Computed values

formula & symmetry & system & experimental value & method & remark & result \\
\hline
MnS$_{2}$ & - & two-dimensional structure, two layers, turned 180°, S over S & - & GGA-PBEsol & - & density of states within about 0.2 eV of the Fermi level 0.361 states/eV per atom; spin polarisation near the Fermi level -19.82 %; largest spin moment on one atom 2.719 μB \\
A15 V$_{3}$Si & Pm$\bar{3}$n & on the lattice of V3Co & - & GGA-PBE & - & density of states within about 0.2 eV of the Fermi level 1.439 states/eV per atom \\
MAX-phase Ti$_{2}$GaC & - & - & - & GGA-PBEsol & - & density of states within about 0.2 eV of the Fermi level 0.330 states/eV per atom \\
TaCoSb & F$\bar{4}$3m & - & - & r2SCAN+rVV10 & - & density of states within about 0.2 eV of the Fermi level 0.977 states/eV per atom; mean Fermi velocity 3.102 10⁵ m/s \\
NbOS & - & two-dimensional structure, two layers, parallel, O over a hollow & - & GGA-PBE & - & density of states within about 0.2 eV of the Fermi level 1.191 states/eV per atom \\
NbSSe & R3m & two-dimensional structure, 3 layers & - & WC & - & density of states within about 0.2 eV of the Fermi level 0.889 states/eV per atom \\
TiW$_{3}$Al$_{2}$C$_{2}$ & P3m1 & - & - & GGA-PBEsol & - & density of states within about 0.2 eV of the Fermi level 0.406 states/eV per atom; shear modulus (Hill average) 122.3 GPa; Young's modulus (Hill average) 304.8 GPa; elastic constant C11 332.9 GPa; elastic constant C12 82.08 GPa; elastic constant C13 159.8 GPa \\
TaVN$_{2}$ & P$\bar{6}$m2 & - & - & r²SCAN & doubtful & density of states within about 0.2 eV of the Fermi level 0.062 states/eV per atom \\
Hf$_{2}$TiN$_{3}$ & I4/mmm & - & - & GGA-PBEsol & - & density of states within about 0.2 eV of the Fermi level 0.333 states/eV per atom; shear modulus (Hill average) 173.2 GPa; Young's modulus (Hill average) 432.1 GPa; elastic constant C11 528.2 GPa; elastic constant C12 226.1 GPa; elastic constant C13 119.5 GPa \\
L12 ScAl$_{3}$ & - & - & - & LDA (VWN) & - & density of states within about 0.2 eV of the Fermi level 0.330 states/eV per atom; mean Fermi velocity 7.111 10⁵ m/s \\
MgCuBi & F$\bar{4}$3m & on the lattice of MgCuSn & - & LDA & - & density of states within about 0.2 eV of the Fermi level 0.159 states/eV per atom; mean Fermi velocity 8.049 10⁵ m/s \\
TiVS2 & - & (010) film, about 12 Å thick (on the ordered crystal's own axes), with Zr for the outermost Ti & - & GGA-PBE & - & density of states within about 0.2 eV of the Fermi level 0.711 states/eV per atom \\
B2 ScRu & - & -0.5% biaxial strain in the (001) plane & - & GGA-PBEsol & - & density of states within about 0.2 eV of the Fermi level 0.887 states/eV per atom; mean Fermi velocity 5.351 10⁵ m/s; Drude plasma energy (mean over directions) 7.545 eV; Drude plasma energy (in the basal plane) 7.546 eV; Drude plasma energy (along c) 7.545 eV; resistivity times mean free path, ρλ (mean over directions) 6.299 10⁻¹⁶ Ω m² \\
AuAg$_{4}$In$_{3}$ & P$\bar{6}$m2 & - & - & optB88-vdW & doubtful & density of states within about 0.2 eV of the Fermi level 0.341 states/eV per atom \\
rock-salt YS & Fm-3m & - & shear modulus 48.88 GPa (NaCl type, polycrystal), Young's modulus 125.5 GPa (single crystal, isotropic average of ultrasonic single-crystal elastic constants), C11 250 GPa, C12 20 GPa & GGA-PBEsol & - & density of states within about 0.2 eV of the Fermi level 0.437 states/eV per atom; mean Fermi velocity 9.022 10⁵ m/s; shear modulus (Hill average) 49.66 GPa; Young's modulus (Hill average) 128.5 GPa; elastic constant C11 263.2 GPa; elastic constant C12 24.51 GPa \\
AgInSn & Cm & - & - & LDA & doubtful & density of states within about 0.2 eV of the Fermi level 0.352 states/eV per atom \\